Computed values

r2SCAN predicts that tetragonal ScCoRuP2 (I-4m2, no. 119) has an enthalpy of formation of -0.96 eV atom⁻¹.
r2SCAN gives orthorhombic La2Mg4RuCu (Amm2, no. 38) a size of the Cu NMR quadrupolar coupling C_Q of 28.8 MHz and a highest NQR transition frequency for Cu of 14.4 MHz.
HSE06 predicts that tetragonal SrNi2As2 (I4/mmm, no. 139) ((100) biaxial strain, ε = -1.5%) has a computed band gap E_g of 0.00 eV. In the lab, unstrained SrNi2As2 (I4/mmm) shows a band gap of 0 eV (a metal, no gap).
LDA predicts that a nanosheet of trigonal phosphorus (P-3m1, no. 164) (3 ML) has an energy of cleavage of 0.44 J/m^2.
HSE06+D3 gives antiperovskite MgNi3C a length of lattice vector a of 3.730 angstrom. Experimentally, MgNi3C (Pm-3m) has a = 3.812 Å (powder).
r2SCAN predicts that the (10-14) face of rhombohedral calcium cyanamide (R-3m, no. 166) (N-terminated, with CaC beneath) has an E_SS − E_V (filled surface states) of 0.70 eV and a mean in-plane tensile surface stress of -1.0 N/m.
r²SCAN+rVV10 predicts that tetragonal Rb4Ca3Cl10 (I4/mmm, no. 139) has an in-plane (ab) electron effective mass of 0.45 m₀ and an electron effective mass m_e* along the c direction of 0.52 m₀.
r2SCAN gives orthorhombic SrPtCuGa5 (Imm2, no. 44) a N(E_F) including spin-orbit coupling of 0.28 per eV per atom.